Formula, Space group, System, Method, Remark, Result, expt.
α-Mg3Sb2, -, +0.5% equibiaxial strain in (11-20), PBEsol, -, softest optical mode frequency at q = 0 (negative if unstable) 74.51 cm⁻¹, -
lithium tin sulfide LiSnS2, #166, -, PBE, -, total magnetic moment per atom 0.00 Bohr magnetons per atom, -
nickel niobium selenide Ni2NbSe3, #11, -, r2SCAN+rVV10, -, E_form -0.63 eV atom⁻¹, -
Si5Sn, #155, -, PBEsol, without LO-TO splitting, maximum zone-center phonon frequency (no LO-TO splitting) 308 cm⁻¹, -
sulvanite-type Cu3TaTe4, -, -, r2SCAN, -, density ρ 6.91 g/cc; energy relative to the most stable decomposition products -96 meV atom⁻¹; atomisation energy per atom 3.92 eV atom⁻¹, -
CsZnGaTe3, C2221, -, HSE06, -, calculated minimum vertical gap between the valence and conduction bands 2.20 eV, -
ordered SnTe0.25Se1.75, #156, -, r2SCAN+rVV10, -, E_form -0.40 eV atom⁻¹, -
strontium molybdenum selenide SrMoSe4, #88, -, r2SCAN, -, average volume per atom 30.1 Å^3/atom, -
LaTeCl, #62, -, HSE06, -, calculated band gap 1.54 eV, -
zirconium titanium oxide ZrTi2O, #65, -, r2SCAN, -, average volume per atom 14.8 Å^3/atom, -
sodium palladium hydride NaPd2H, #227, -, PBEsol, -, average volume per atom 15.5 Å^3/atom, -
gallium aluminum nitride GaAl5N6, -, "(10-10)-oriented film, ~9 Å slab cut parallel to {11-20} of the hexagonal parent structure, with In occupying the outermost Al sites", LDA, -, electron affinity χ 4.30 eV, -
CuAu-ordered GaAlN2, P-4m2, -, PBEsol, -, harmonic mean of the directional hole effective masses 0.511 m_0; modulus of rigidity (Hill average) 111.4 GPa; Hill-averaged Young's modulus 280.7 GPa; elastic modulus C11 382.1 GPa; elastic modulus C12 51.34 GPa, -
ordered In0.5Al0.5P, #115, "neutral aluminum vacancy, supercell of 32 atoms", PBEsol, doubtful, total spin moment m_s of the cell 0.432 Bohr magnetons; largest on-site spin moment 0.027 Bohr magnetons, -
NaNGeO, #160, -, PBEsol, doubtful; without LO-TO splitting, maximum zone-center phonon frequency (no LO-TO splitting) 1012 cm⁻¹, -
InCu2Sn intermetallic, #187, -, PBEsol, -, softest optical mode frequency at q = 0 (negative if unstable) 117.3 cm⁻¹; ab-plane electron-phonon resistivity at 300 K 5.224 μΩ cm; phonon-induced electrical resistivity in the c direction at 300 K 8.057 μΩ cm; electron-phonon mass enhancement parameter λ 0.334; mean free path of electrons at 300 K 16.45 nm, -
ScCoSn intermetallic, #62, -, r2SCAN, -, magnetization 0.00 T; absolute spin polarisation at the Fermi level 0.0 %; FM stabilisation energy against the most favourable competing order -63.9 meV per magnetic atom, -
cobalt scandium tantalum oxide CoScTaO5, #36, -, PBE, -, maximum atomic magnetic moment μ_max 2.39 Bohr magnetons; magnetization 0.00 T; FM stabilisation energy against the most favourable competing order -27 meV per magnetic atom, -
WTeO6, #148, (10-11) face, r2SCAN+rVV10, -, surface semi-local DFT ionization potential (IP) 7.31 eV; surface electron affinity at the semilocal level 4.82 eV, -
tungsten molybdenum silicide WMoSi, #216, lattice fixed to that of WRuSi, PET-OMat-S (machine-learned potential), -, softest optical mode frequency at q = 0 (negative if unstable) 205.4 cm⁻¹, -
UTeO6, #148, -, r2SCAN, -, average volume per atom 14.5 Å^3/atom, -
V10Ge3Si3, Fmm2, -, r2SCAN+rVV10, -, "ω_p,max 2.11 eV; plasma frequency anisotropy ω_p,max/ω_p,mid 1.2", -
rock-salt NaCl, -, -, LDA, -, calculated band gap 5.19 eV, band gap = 8.97 eV
InAlO3, R32, -, PBE0@PBE, -, calculated E_g (direct) 5.235 eV, -
cubic Laves phase ZrV2, -, -, PET-OMAD-S (machine-learned potential), -, average volume per atom 15.9 Å^3/atom, volume = 17.23 Å³/atom (diffraction)
hafnium tungsten oxide HfWO5, #6, "neutral oxygen vacancy (site 3 of 5), supercell of 28 atoms", PBEsol, -, electronic DOS in a window of about ±0.4 eV centered on the Fermi energy 0.168 states/eV per atom, -
C11b HfPd2, -, -, PBEsol, -, average volume per atom 16.4 Å^3/atom, -
KNaAs2Te2O12, #3, -, r2SCAN+rVV10, -, G 37 GPa; elastic modulus 95 GPa, -
lithium hafnium arsenide LiHfAs2, #166, spin-restricted, r2SCAN, -, average volume per atom 20.3 Å^3/atom, -
"GeO2 grown in a hydrogen ambient (10^0 bar, 1200 °C, anion share 0.9) with Al at a doping level of 10^16.7 cm⁻³ and given a post-growth anneal at 1000 °C", -, -, VASP (PBEsol), "hydrogen from H2 or its compound with the anion, whichever gives it the lower chemical potential", acceptor ionization energy E_A 0.112 eV, -
Zr3Si3N8, #5, -, r2SCAN, doubtful, harmonic mean of the directional hole effective masses 1.550 m_0, -
ZnHg3Se4, P-43m, -, Stillinger-Weber (force field), -, average volume per atom 26.7 Å^3/atom, -